DFT results

Formula  Space group  Case  Functional  Result  experiment
YBiTe  I4/mmm  -  HSE06 hybrid DFT  calculated band gap with spin-orbit coupling 0.00 eV  -
1T-HfSe2  -  at 1 GPa  evGW0@r2SCAN  calculated smallest direct gap 2.451 eV  HfSe2 (1T, P-3m1) at ambient pressure: smallest direct gap = 2.02 eV (reflectivity)